When Si incorporated on the Sb sublattice (Si_Sb) in rhombohedral double perovskite Ba2BiSbO6 is calculated with HSE06, the (−1/+1) CTL above the VBM is 0.66 eV and the (−1/+1) CTL below the CBM is 2.20 eV.
We ran PBEsol on ordered Hg0.4Zn0.6S0.4Te0.6 (space group R3m, #160) and found that its frequency of the lowest Γ-point optical mode (negative values denote imaginary frequencies) is 19.00 1/cm.
We ran r2SCAN on Hf2CN (space group R-3m, #166) and found that its red-green coordinate a* minus yellow-blue coordinate b* is -7.0.
We ran r2SCAN on Cu on Ga's site next to O on As's site in zinc-blende GaAs (space group F-43m) and found that its (−1/0) CTL above the VBM is 0.15 eV.
We ran r2SCAN+rVV10 on melt-quenched amorphous Si0.91Zr0.09O1.797N0.135 (remark: a learned potential made the glass) and found that its mass density is 2.501 g cm⁻³, its Young's modulus of elasticity is 76.1 GPa, its average coordination number of the cations is 4.10, its mean bond length ⟨d⟩ is 1.677 Å and its formation energy is -2.85 eV atom⁻¹.
When CePt2AlSi (space group P4/nmm) is calculated with r2SCAN, the formation energy is -1.19 eV atom⁻¹.
When FeRuIr4 (space group Pmmm, #47) is calculated with r2SCAN, the electronic density of states N(E_F) with SO coupling is 0.90 per eV per atom and the E_coh (SOC) is 6.09 eV atom⁻¹.
We ran r2SCAN on CrCoRuSi (space group F-43m, #216) and found that its single-crystal elastic constant C11 is 306 GPa, its single-crystal elastic constant C12 is 222 GPa and its single-crystal elastic constant C44 is 148 GPa.
When Mn2NiAl (space group I-4m2, #119) is calculated with r2SCAN, the real part ε_1 of the complex permittivity for 633 nm light is 6.3 and the imaginary permittivity ε″ at 633 nm is 22.
When La2NiSb (space group Pnma, #62) (-1% uniaxial strain along [001]) is calculated with r2SCAN, the computed energy gap is 0.00 eV.
When Z-phase TaCrN is calculated with HSE06, the formation energy is -0.55 eV atom⁻¹.
We ran r2SCAN with HSE06 band edges on interstitial H in BiSb3O9 (space group P21/m) (remark: further charges may be stable) and found that its number of unpaired electrons (q = +1) is 0.00 and its number of unpaired electrons (q = 0) is 1.
We ran GW (G₀W₀@r2SCAN) on LiYSe2 (space group P4/mmm, #123) and found that its computed energy gap is 1.38 eV.
When RuGa2 (space group Fddd, #70) is calculated with PBEsol, the frequency of the lowest Γ-point optical mode (negative values denote imaginary frequencies) is 79.03 1/cm, the average κ_L at 300 K is 7.980 W/mK and the average κ_L at 300 K (isotopically pure) is 8.220 W/mK. Experimentally, it has a thermal conductivity of 7 W/(m K) (polycrystal, 95% dense, 295 K, laser flash).
We ran HSE06 on the (001) surface of C2H4O6P2Sn2 (space group P21/c) (ending in Sn over O, HO, H, P, C, O and Sn, from the bulk band edges) and found that its surface electron affinity is 0.30 eV.
We ran HSE06 on KNaNbBr6 (space group P-31c, #163) and found that its highest Nb on-site moment magnitude within atom-centered spheres is 0.70 Bohr magnetons.